compound; symmetry; lab value; theory; result
C6I2F4; P21/c; -; DFT-HSE06; "calculated direct gap E_g^dir 4.03 eV; calculated energy gap including spin-orbit interaction 3.99 eV; calculated direct band gap with SOC 3.99 eV"
monoclinic KCo2Se3; P21/m; -; r2SCANh; "calculated direct gap E_g^dir 1.37 eV; volumetric mass density 4.80 g/cm^3; decomposition energy (negative if stable) 111 meV per atom"
6H-silicon carbide; -; SiC (3C, F-43m): smallest direct gap 6.0 eV (298 K); GW (G₀W₀@r2SCAN); "calculated direct gap E_g^dir 4.46 eV; quasi-particle pole strength at the valence band top 0.80; QP renormalization factor Z_CBM 0.83"
K2Na4Co2O5; P42/mnm; -; DFT-HSE06; calculated direct gap E_g^dir 3.21 eV
triclinic CuU3O10; P-1; -; DFT-r2SCAN; "calculated direct gap E_g^dir 1.26 eV; calculated energy gap including spin-orbit interaction 1.07 eV"
Ga5P3Te3; Pmm2; -; DFT-HSE06; "calculated direct gap E_g^dir 0.49 eV; volumetric mass density 5.00 g/cm^3; decomposition energy (negative if stable) 42 meV per atom"
Ba4Ge3S9Cl2; P63; band gap 2.91 eV (hexagonal); DFT-HSE06; calculated direct gap E_g^dir 3.91 eV
monoclinic silver chromium thiophosphate; P2/c; optical gap 1.32 eV (300 K, absorption onset from transmission and reflection); DFT-HSE06; calculated direct gap E_g^dir 2.33 eV
SrCuScTe3; Cmcm; -; DFT-HSE06; "calculated direct gap E_g^dir 1.22 eV; calculated energy gap including spin-orbit interaction 0.66 eV; calculated direct band gap with SOC 0.99 eV"
molybdenite (molybdenum disulphide); P63/mmc; -; DFT-HSE06; "calculated direct gap E_g^dir 2.08 eV; calculated energy gap including spin-orbit interaction 1.47 eV"
monoclinic hafnia; -; smallest direct gap 5.61 eV (monoclinic, powder, 300 K, diffuse reflectance), band gap 5.7 eV (monoclinic); DFT-r2SCAN; "calculated direct gap E_g^dir 4.66 eV; calculated energy gap including spin-orbit interaction 4.59 eV"
rhombohedral Na2TeBr6; R-3; -; DFT-HSE06; "calculated direct gap E_g^dir 3.37 eV; calculated energy gap including spin-orbit interaction 2.92 eV; calculated direct band gap with SOC 3.09 eV"